DFT results

| crystal | symmetry | case | experiment | theory | remark | result |
|---|---|---|---|---|---|---|
| olivine lithium zinc bromide | - | - | - | r2SCAN meta-GGA | - | mean electron mass 0.46 m_e |
| tetragonal CsRb(SeH)2 | #87 | - | - | r2SCAN+rVV10 shifted to the HSE06 gap | - | onset of direct absorption at 1 per μm 4.16 eV; theoretical onset above band gap 0.28 eV; onset of direct absorption at 10 per μm 4.40 eV; direct absorption at 589 nm 0.00 per μm; efficiency of an ideal solar cell 0.5 μm thick by direct absorption 0.0 % |
| SrInClBr2 | P21/m | (010) surface, 14.1 Å film | - | r2SCAN+SOC | - | surface energy 0.2 J/m2 |
| rhombohedral Dy2SiAt2 | #166 | - | - | r2SCAN+rVV10 | - | hole mass (in the ab plane) 0.47 m_e; hole mass (along c) 4.2 m_e |
| tetragonal Ba2GaO3Cl | #129 | - | - | evGW0@r2SCAN | - | theoretical smallest direct gap 4.102 eV |
| tetragonal HfTaIn4 | #123 | - | - | rev-vdW-DF2 | doubtful: it includes the strain energy of another functional's geometry | energy of mixing from HfIn2 and TaIn2 in the P4/mmm structure -6.725 meV/atom |
| orthorhombic MnScSn2Te5 | #36 | - | - | r2SCAN+rVV10 | - | mean Bader basin volume (Mn) 15.1 Å³; mean Bader basin volume (Sc) 11.9 Å³; mean Bader basin volume (Sn) 27.7 Å³; mean Bader basin volume (Te) 39.7 Å³ |
| rhombohedral PdPt3Se8 | #148 | - | - | DFT (PBEsol) | doubtful: differences from other cells or methods may come from unequal k-meshes, smearings or other settings | shear modulus (Hill average) 34.53 GPa; Young's modulus (Hill average) 94.72 GPa; elastic constant C11 168.1 GPa; elastic constant C12 102.1 GPa; elastic constant C13 99.13 GPa; elastic constant C33 168.8 GPa |
| orthorhombic tetraindium tritelluride | #58 | - | formation enthalpy = -235.5 kJ/mol, or -0.3487 eV/atom (powder, 298.15 K, bomb calorimetry of the reaction with Te to InTe) | vdW-DF2 | - | energy of formation -0.3 eV/atom |
| rhombohedral Y8GeSb4Se3 | #166 | - | - | r2SCAN+rVV10 | - | volume 27 Å³/atom |
| tetragonal Zr3GeO8(001)/cubic BeS(110) interface | - | - | - | r2SCAN+rVV10 with HSE06 band edges | - | valence offset (film less substrate) -2.76 eV; conduction offset (film less substrate) -1.12 eV |
| tetragonal LiSiBO4 | #82 | - | - | r2SCAN meta-GGA | - | mean phonon frequency (Li) 365 cm-1; mean phonon frequency (Si) 602 cm-1; mean phonon frequency (B) 851 cm-1; mean phonon frequency (O) 570 cm-1 |
| hexagonal CuCNS | #186 | under +1.12% shear between [0001] and [11-20] | - | DFT (PBEsol) | - | mean electron mass 0.77 m_e |
| rhombohedral NaMn3I8 | #166 | - | - | r2SCAN+U+rVV10 | - | field gradient Vzz (Na) 0.03 ×10²¹ V/m²; field gradient Vzz (Mn) 0.93 ×10²¹ V/m²; field gradient's asymmetry (Mn) 0.62; quadrupole coupling size (Mn) 7.45 MHz; highest NQR line (Mn) 2.10 MHz |
| Hf3NbC2N2 | P-6m2 | - | - | HSE06 hybrid DFT | - | lowest optical phonon at the zone centre (negative if imaginary) 93.46 cm⁻¹ |
| cubic Zr6CuIn | #200 | - | - | DFT (PBEsol) | - | energy of formation -0.1 eV/atom |